First-principles data

compound	symmetry	system	theory	remark	result	lab value
cubic LaAu3Sc4O12	Im-3	-	r²SCAN	-	Pugh's ductility index (B/G) 2.07; longitudinal elastic wave velocity (vl) 6.40 km/s; transverse sound velocity 3.47 km/s; average elastic wave velocity vm 3.87 km/s; characteristic Debye temperature Θ 502 K; minimum lattice thermal conductivity κ_min 1.4 W/mK	-
orthorhombic SrPt2Zn5	Immm	-	r²SCAN	-	average Bader volume per Sr atom 19.0 Å3; average Bader volume per Pt atom 25.1 Å3; average Bader volume per Zn atom 16.0 Å3	-
tetragonal ZnSnAs2(110)/tetragonal CuGaTe2(110) interface	-	-	HSE06	not checked against measurements	valence-band offset (film minus the substrate) -0.18 eV; conduction-band offset (film minus the substrate) -0.73 eV	-
CoVO4	C2/m	(001) surface, 11.8 Å film	r²SCAN	-	surface energy γ 1.0 J/m²	-
Ca3Cu4Al2	C2/m	(010) surface, ending in Ca3Cu4Al2 over Ca3Cu4Al2	r²SCAN	-	WF 3.5 eV	-
monoclinic InTaO4(110)/tetragonal CuGaS2(110)	-	-	r²SCAN+rVV10	-	separation work 1.11 J/m²; minimum distance across the interface d_min 1.89 Å; interface dipole -0.483 eV	-
Ni6Ge2Sb	P-62m	-	r²SCAN	-	color coordinate L* 77; a* 1; yellowness (b*) 14; chroma C* 14	-
monoclinic Cu3SbS3	-	-	r²SCAN	-	mean atomic volume 19 Å^3/atom	Cu3SbS3 (I-43m): volume = 19.51 Å³/atom (diffraction)
Ca5Ga2Sb6	Pbam	-	r²SCAN+rVV10	-	ΔHf -0.9 eV atom⁻¹	-
body-centered tetragonal In(110)/trigonal La2O2Se(01-11)	-	-	r²SCAN+rVV10	-	minimum distance across the interface d_min 2.32 Å; interface dipole 0.91 eV	-
orthorhombic Sc2TiO5	Pnma	-	r²SCAN	without LO-TO splitting	ω_max(Γ) 801 cm-1	-
monoclinic Ag3P11(2 0 -1) slab	Cm	P-terminated, with Ag beneath, from the bulk band edges	r²SCAN	-	surface electron affinity (EA) 4.0 eV	-
triclinic C8H5CuN7O2	P-1	-	r²SCAN+rVV10	-	mean-field estimate of the ordering temperature 69 K; Curie-Weiss temperature θCW 69 K; width of the magnon spectrum 72 meV	-
rhombohedral NdBiAl2O6(02-21) slab	R3	-	r²SCAN+rVV10	-	surface energy γ 1.6 J/m²	-
rhombohedral ordered ScTe0.5S0.5	R3m	-	BEEF-vdW	-	lowest Γ-point phonon frequency excluding acoustic modes (imaginary reported as negative) 135.7 cm-1	-
monoclinic Cu2CdGeSe3Te	Cm	+1% uniaxial strain along [010]	r²SCAN	-	lowest Γ-point phonon frequency excluding acoustic modes (imaginary reported as negative) 45.37 cm-1	-
wurtzite-derived Mg2SbN3	-	Mg 2p core level, reference: magnesium, in space group 194	r²SCAN	-	BE relative to the VBM 47.82 eV; XPS chemical shift -1.68 eV; core-level shift excluding final-state screening -3.34 eV; screening contribution to the core-level shift 1.66 eV	-
cubic RbBaP	F-43m	-	LDA	-	mean atomic volume 36 Å^3/atom	-
tetragonal SrMg2Ga2N4	P4/m	gap: HSE06, wavelength: 193, period: 100, width: 30, height: 150	Meep, on r²SCAN with the gap of HSE06	-	extinction ratio of the wire grid at 193 nm 40.5 dB; wire-grid transmittance T at λ = 193 nm 27 %	-
cubic zirconium oxysulfide	-	sulfur-site nitrogen (N_S)	r²SCAN with HSE06 band edges	-	number of unpaired spins in charge state +3 0.00; number of unpaired spins in charge state +2 1; number of unpaired spins in charge state +1 0.00; number of unpaired spins in charge state -1 0.00	-
orthorhombic In7N3P3As	Imm2	-	PBEsol	-	mean atomic volume 21 Å^3/atom	-
Gd2CCl	R-3m	-	r²SCAN	-	spontaneous magnetization 2.10 T; spin polarization P at the Fermi energy -15 %	-
tetragonal SmNbSi	P4/nmm	-	r²SCAN	4f moments left out	net magnetization 0.2 μB/atom	-
tetragonal YCu4P2	P4_2/mnm	-	r²SCAN	-	wavelength at the reflectance minimum 600 nm; R_min at the reflectivity dip 39 %	-
orthorhombic LiPdCrO4	Imma	-	r²SCAN+U	-	Neel temperature 68 K; mean-field estimate of the ordering temperature 103 K; Curie-Weiss temperature θCW -93 K; width of the magnon spectrum 19 meV; spin-wave velocity vsw (maximum) 7.0 km/s; magnon velocity (minimum) 4.9 km/s	-
tetragonal Y2Ge3	P4/mbm	-	r²SCAN	-	C_abs/V of a small sphere in water (400–700 nm) 14 μm²/μm³; C_abs/V of a small sphere in water (700–1350 nm) 4.9 μm²/μm³	-
AgGa3Al	Pmma	-	r²SCAN	-	ε2^inter(0.5 eV) 178; ε2^inter(0.75 eV) 102; ε2^inter(1 eV) 78; ε2^inter(1.25 eV) 58; ε2^inter(1.5 eV) 47; ε2^inter(2 eV) 29	-
orthorhombic Ti6Mn5Au	Immm	-	r²SCAN with spin–orbit coupling	-	hardness parameter κ 0.97; theoretical limit of the magnetic energy product (BH)_max 34 kJ/m³; total spin magnetisation (μ₀M_spin) 0.41 T	-
tetragonal RbAuTe2	P4/mbm	-	r²SCAN+rVV10	-	mean atomic volume 35 Å^3/atom	-
monoclinic ErCuW2O8	P2/c	-	r²SCAN	4f levels left out	distance to the convex hull 13 meV atom⁻¹; ρ_calc 8.38 g/cm^3; formation energy E_f calculated with spin–orbit coupling (SOC) -2.458 eV atom⁻¹	-
monoclinic LiCeO2	P2_1/c	at 300 K	r²SCAN+U	-	intragranular κ_lat along the a axis (grain size 100 nm) 2.2 W/mK; grain-interior phonon thermal conductivity parallel to b at 100 nm grain size 1.9 W/mK; intragranular κ_lat along the c axis (grain size 100 nm) 2.1 W/mK	-
CoSi2 on Si(110), with segregated Sn	-	-	r²SCAN	-	interfacial energy 1.18 J/m²	-